## MnPtF6 (manganese platinum fluoride) (R-3)
r2SCAN+U results
mass density at room temperature: 5.59 g cm⁻³
static-lattice bulk modulus: 25 GPa
bulk modulus (0 K): 23 GPa
bulk modulus (300 K): 20 GPa
Cp at room temperature: 167.2 J/(mol K)
specific heat c at room temperature: 0.459 kJ/(kg K)
observed: density 5.64 g/cm³ (LiSbF6 type, powder)

## rhombohedral Bi2Se3 (R-3m)
r2SCAN+rVV10 results
mass density at room temperature: 7.38 g cm⁻³
static-lattice bulk modulus: 31 GPa
bulk modulus (0 K): 30 GPa
bulk modulus (300 K): 26 GPa
Cp at room temperature: 123.5 J/(mol K)
specific heat c at room temperature: 0.188 kJ/(kg K)
observed: density 7.68 g/cm³ (paraguanajuatite, single crystal), bulk modulus 32.9 GPa (powder, equation-of-state fit), heat capacity 124.3 J/(mol K) (298 K)

## MnTe2O5 (Pbcn)
r2SCAN+U results
mass density at room temperature: 5.16 g cm⁻³
static-lattice bulk modulus: 60 GPa
bulk modulus (0 K): 58 GPa
bulk modulus (300 K): 57 GPa
Cp at room temperature: 160.8 J/(mol K)
specific heat c at room temperature: 0.413 kJ/(kg K)

## BaGe2O5 (Cmce)
r2SCAN meta-GGA results
mass density at room temperature: 6.04 g cm⁻³
static-lattice bulk modulus: 105 GPa
bulk modulus (0 K): 101 GPa
bulk modulus (300 K): 96 GPa
Cp at room temperature: 151.2 J/(mol K)
specific heat c at room temperature: 0.417 kJ/(kg K)

## anti-K2NiF4-type Ca4P2O
r2SCAN meta-GGA results
mass density at room temperature: 2.57 g cm⁻³
static-lattice bulk modulus: 67 GPa
bulk modulus (0 K): 65 GPa
bulk modulus (300 K): 63 GPa
Cp at room temperature: 161.7 J/(mol K)
specific heat c at room temperature: 0.678 kJ/(kg K)

## BaV4O9 (P2/c)
r2SCAN+U results
mass density at room temperature: 4.72 g cm⁻³
static-lattice bulk modulus: 78 GPa
bulk modulus (0 K): 75 GPa
bulk modulus (300 K): 71 GPa
Cp at room temperature: 263 J/(mol K)
specific heat c at room temperature: 0.542 kJ/(kg K)

## CaF2 (Pnma)
r2SCAN meta-GGA results
mass density at room temperature: 3.45 g cm⁻³
static-lattice bulk modulus: 85 GPa
bulk modulus (0 K): 80 GPa
bulk modulus (300 K): 75 GPa
Cp at room temperature: 67.5 J/(mol K)
specific heat c at room temperature: 0.864 kJ/(kg K)
observed: bulk modulus 74.5 GPa (PbCl2 type); CaF2 (Fm-3m): density 3.179 g/cm³ (298 K, given as specific gravity), heat capacity 66.64 J/(mol K) (273 K)